| formula | space group | system | theory | remark | cell volume per atom [A^3/atom] | experimental value |
|---|---|---|---|---|---|---|
| Li2Ba2PBi | #187 | - | PET-OMat-S (machine-learned potential) | - | 29.9 | - |
| Ga5Sn | #65 | - | DFT-r2SCAN | - | 19.7 | - |
| A15 V3Co | - | - | DFT-PBEsol | - | 12.1 | - |
| CsTl2MoCl6 | #14 | - | r2SCAN+U+rVV10 | - | 30.6 | - |
| MnV3O8 | #8 | - | r2SCAN+U | - | 11.5 | - |
| Sr2Pd3AuGa4 | P-4m2 | - | DFT-r2SCAN | - | 20.3 | - |
| TlCuPuBr6 | #15 | - | r2SCAN+U+rVV10 | - | 32.8 | - |
| LiPaIr | #129 | - | DFT-r2SCAN | - | 19.3 | - |
| KSi | P3m1 | - | vdW-DF-cx | - | 33.3 | KSi (P-43n): volume 31.40 Å³/atom (293 K, diffraction) |
| CaRuSn | P4/nmm | - | DFT-r2SCAN | - | 23.7 | - |
| CaY3CuAu3GaSi3 | #194 | - | DFT-r2SCAN | - | 20.5 | - |
| chalcopyrite cadmium tin arsenide | #122 | - | r2SCAN+rVV10 | - | 28.0 | - |
| BaInAs | #129 | - | r2SCAN+rVV10 | - | 34.5 | - |
| Ag2AlBTe2Se2 | #5 | - | PET-OMAD-S (machine-learned potential) | - | 24.0 | - |
| vacancy-ordered double perovskite cesium hexachlorotungstate(IV) | - | - | r2SCAN+U+rVV10 | - | 29.5 | volume 29.87 Å³/atom (293 K, diffraction) |
| C6N6O3 | #4 | - | r2SCAN+rVV10 | - | 12.5 | - |
| LaV0.75Ti0.25O3 | Pnma | random alloy | r2SCAN+U | - | 12.3 | - |
| K5O2Br | #63 | - | r2SCAN+rVV10 | - | 28.9 | - |
| Hf4NiGa | #97 | - | DFT-r2SCAN | - | 18.7 | - |
| low cristobalite (silicon dioxide) | - | - | DFT-r2SCAN | - | 14.4 | volume 14.27 Å³/atom (296 K, diffraction) |
| PbSnTe2 | #166 | - | r2SCAN+rVV10 | - | 33.0 | - |
| GdLu3O6 | #73 | - | DFT-r2SCAN | - | 14.3 | - |
| KInTe2 | #140 | - | r2SCAN+rVV10 | - | 34.1 | volume 33.53 Å³/atom (diffraction) |
| zircon-type lanthanum vanadate | - | - | MACE-MPA-0 (machine-learned potential) | - | 15.6 | LaVO4 (P21/c): volume 13.90 Å³/atom (293 K, diffraction) |
| SbO(PO4) | C2/c | - | r2SCAN+rVV10 | - | 12.3 | volume 12.35 Å³/atom (diffraction) |
| HfRuSn | #189 | - | DFT-r2SCAN | - | 18.4 | - |
| KF | Fm-3m | on the r2SCAN structure | AFQMC | in a supercell of 8 atoms, carried to the infinite crystal by the RPA | 18.7 | volume 19.11 Å³/atom (diffraction) |
| CrMn2Fe | Fm-3m | - | MEAM (force field) | - | 12.1 | - |
| Zn4Si3GeAs8 | #5 | - | SevenNet-l3i5 (machine-learned potential) | - | 22.8 | - |
| Ti6Fe2Co3Ir | I4mm | -1.5% biaxial strain in the (110) plane | DFT-r2SCAN | doubtful | 13.4 | - |
| In5As4Sb | R3m | - | WC | - | 30.0 | - |
| TlSe-type In0.5Ga0.5Se | - | - | HISS | - | 26.0 | - |